DFT results

Pb(SH)Br (C2/m)
functional: r2SCAN+rVV10 shifted to the HSE06 gap
refractive index n for 589 nm light polarised at 26° to the c axis: 2.49
index of refraction at 53° to the a-axis for a wavelength of 589 nm: 2.51
real part of the refractive index for E ∥ b at 589 nm: 2.57

Co3Si4 (Pnma)
functional: r2SCAN meta-GGA
real part of the dielectric function at 633 nm: 11
imaginary part of the relative permittivity at 633 nm: 21

VIr2Zn2 (Cmmm)
functional: r2SCAN meta-GGA
maximum integrated spin magnetization within an atomic sphere: 0.60 μB

CuAsO4 (C2/c)
functional: r2SCAN0
electronic band gap at the r2SCAN0 level: 3.73 eV

Pm-3m SrHg(100) on C2/m As2Te3(100)
functional: r2SCAN+rVV10 with HSE06 band edges
remark: this method failed a lab check: a barrier's change between two metals on one substrate
n-type Schottky barrier: -0.02 eV
p-type Schottky barrier: 0.69 eV

YCo2Cu (R3m)
functional: r2SCAN meta-GGA
electronic density of states at the Fermi level N(EF): 0.49 per eV per atom

TaIrCoAl (R3m)
functional: N12
ΔEf: -0.65 eV atom⁻¹

Pb2GeSn (P3m1), -2.4% biaxial strain in the (0001) plane
functional: HSE06 hybrid DFT
atomic volume: 33.8 Å3/atom

tetragonal lead tellurite, conduction electrons
functional: r2SCAN + SOC
largest ratio of power factor to scattering time at room temperature: 10 ×10¹⁰ W/(m K² s)
largest ratio of power factor to scattering time at 600 K: 25 ×10¹⁰ W/(m K² s)
largest ratio of power factor to scattering time at 900 K: 37 ×10¹⁰ W/(m K² s)

TaMn3(10-12) surface (P3m1)
functional: r2SCAN meta-GGA
E_surf: 2.45 J/m2

SrLa2Ge6 (P6/mmm)
functional: r2SCAN meta-GGA
bare plasma frequency ωpl: 4.60 eV
RMS Fermi velocity: 6.25 ×10⁵ m/s
electrical resistivity times electron MFP: 15.1 ×10⁻¹⁶ Ω m²
smallest principal plasma frequency: 4.03 eV
Drude plasma energy (maximum over directions): 4.86 eV
resistivity scaling figure of merit ρλ for the best axis: 14.0 ×10⁻¹⁶ Ω m²

Co2TiAl (P4/mmm)
functional: r2SCAN meta-GGA
minimum optical phonon frequency ω_min at the Γ point (imaginary modes negative): 198.3 cm^-1

Sc6AsS5 (C2/m)
functional: r2SCAN meta-GGA
bare plasma frequency ωpl: 5.21 eV
RMS Fermi velocity: 6.24 ×10⁵ m/s
electrical resistivity times electron MFP: 11.9 ×10⁻¹⁶ Ω m²
smallest principal plasma frequency: 5.00 eV
Drude plasma energy (maximum over directions): 5.35 eV
resistivity scaling figure of merit ρλ for the best axis: 11.4 ×10⁻¹⁶ Ω m²

BaRhNbO6 (C2)
functional: r2SCAN meta-GGA
separation of the two highest valence bands in the VBM spin channel: 0.01 eV

TaMo6 (R-3m), +2% biaxial strain in the (0001) plane
functional: OFR2
atomic volume: 16.1 Å3/atom

Fe13Ge3 (Pm-3m)
functional: r2SCAN + SOC
local orbital moment on Ge for spin quantisation along the a axis: 0.003 μB

ZnIn5S8 (F-43m)
functional: r2SCAN meta-GGA
superconducting gap Δ: 0.18 meV
relative variation of the superconducting energy gap Δ: 45 %
London penetration length: 84 nm
SC coherence length (ξ): 460 nm
phonon-enhanced Sommerfeld coefficient: 10 mJ/(K² mol of formula units)
density of states at the Fermi level for both spins: 0.20 per eV per atom

BaGaAlSe4 (P4/nbm), +1.5% biaxial strain in the (001) plane, other dimensions held
functional: rVV10
minimum optical phonon frequency ω_min at the Γ point (imaginary modes negative): 31.79 cm^-1

LiAc4PtO8 (Cmmm)
functional: r2SCAN meta-GGA
O 2p PDOS per atom integrated over occupied states: 4.7
VBM-referenced center of mass of the occupied O 2p partial DOS: -1.87 eV

C5H18CeClO10 (P-1)
functional: r2SCAN+rVV10
atomic volume: 8.9 Å3/atom
experiment: volume 9.37 Å³/atom (100 K, diffraction)

K3ClBr2 (P-3m1)
functional: r2SCAN meta-GGA
minimum optical phonon frequency ω_min at the Γ point (imaginary modes negative): 58.76 cm^-1

fergusonite yttrium niobate
functional: HSE06 hybrid DFT
theoretical energy gap: 5.28 eV
experiment: optical gap 4.4 eV (at an unstated temperature, from Tauc plots of transmittance, on a single crystal)

MgZr2Al (I4/mmm)
functional: PET-MAD-S 1.6 (machine-learned potential)
atomic volume: 20.5 Å3/atom

Sr4Rh (Cmce)
functional: r2SCAN meta-GGA
magnetization M: 0.00 μB/atom

ZrSiO4 (I41/amd), on the r2SCAN structure
functional: G0W0 and the Bethe-Salpeter equation, for the lowest exciton, which may be dark or indirect
remark: estimated for the indirect exciton, with the direct one at 6.52 eV
theoretical Eg^opt: 6.23 eV
experiment: band gap 6.5 eV (body-centred tetragonal, approximate)

CaAg2As2 (P-3m1)
functional: HSE12
theoretical energy gap: 0.00 eV

Cu2Cd0.917Zn0.083GeSe4 (I-42m), random alloy
functional: HSE06 hybrid DFT
theoretical Eg (with SOC): 0.80 eV
theoretical bandgap bowing coefficient b: -0.02 eV

La2Ni3CuGe4 (P-4m2)
functional: r2SCAN meta-GGA
L* (CIELAB colour): 72
CIELAB a* (+ red, − green): -2
b* value: 4
CIE 1976 a,b chroma: 4

TaFePd14 (P4/mmm)
functional: r2SCAN + SOC
orbital moment of Ta for c-axis magnetisation: -0.007 μB
local orbital moment on Ta for spin quantisation along the a axis: -0.010 μB

Al2WO6 (P-31m), at 300 K
functional: r2SCAN meta-GGA
median mean free path of heat carriers: 66 nm
median heat-carrier speed: 4.4 km s⁻¹
median lifetime of the phonons responsible for heat conduction: 13 ps

orthorhombic distrontium germanide (Pnma)
functional: r2SCAN meta-GGA
atomic volume: 33.7 Å3/atom
experiment: volume 33.67 Å³/atom (diffraction)

K2Tl2Te2Se (C2/m)
functional: r2SCAN+rVV10
Vzz at the Te nucleus: -15.8 ×10²¹ V/m²
Vzz at the Se nucleus: 50.0 ×10²¹ V/m²
EFG asymmetry parameter η at the Se site: 0.00